Bi2MgO4 in P42/mbc
functional: r²SCAN
cell volume per atom: 16.1 Å³ per atom

Cs2KNbPo4 in I-42m
functional: r2SCAN shifted to the HSE06 gap + spin-orbit coupling
calculated optical absorption onset relative to Eg: 0.03 eV
direct optical absorption onset E_onset at 10 μm⁻¹: 1.77 eV
linear absorption coefficient (direct transitions, 589 nm): 20 per μm
ideal solar cell efficiency η (thickness L = 0.5 μm, direct absorption): 31.7 %

NaInSiO4 in I-4
functional: r²SCAN
lowest ω_opt(Γ) (< 0 if imaginary): 133.9 1/cm
average ε∞: 2.661
directionally averaged long-wavelength refractive index: 1.631
birefringence (ne − no): 0.067

C12H12N4S2 in P-1
functional: r2SCAN+rVV10
average Bader volume per C atom: 9.9 Å3
average Bader volume per H atom: 5.0 Å3
average Bader volume per N atom: 15.8 Å3
average Bader volume per S atom: 30.4 Å3

ThNI in P4/nmm, I on N's site
functional: r2SCAN+rVV10 with HSE06 band edges
unpaired-spin count for q = +2: 0.00
unpaired-spin count for q = +1: 1

In2SeS2 in P-3m1
functional: r2SCAN + spin-orbit coupling
remark: The undoped crystal's own electrons and holes change the coefficient by 10 μV/K or more up to 10¹⁸ per cm³ at 600 K and up to 10²⁰ at 900 K, and the second set's often at heavier doping and lower temperature too. Those values, of which some even have their sign reversed, hang on the gap, and on giving electrons and holes the same relaxation time. r2SCAN usually makes a gap too narrow. HSE06 gives these bands a gap of 1.02 eV
electrical conductivity per relaxation time σ/τ of the undoped material at 600 K: 0.035 ×10¹⁸ per Ω m s
electrical conductivity per relaxation time σ/τ of the undoped material at 900 K: 0.51 ×10¹⁸ per Ω m s

YCuSnS3 in P21/m
functional: PBEsol
lowest ω_opt(Γ) (< 0 if imaginary): 44.09 1/cm
average ε∞: 10.27
directionally averaged long-wavelength refractive index: 3.205

Ag3PS4 in Pmn21, -3.6% uniaxial strain along [010], other dimensions held
functional: HSE06
calculated bandgap energy: 2.44 eV
experiment: unstrained Ag3PS4 (Pmn21): band gap = 2.43 eV (powder, diffuse reflectance)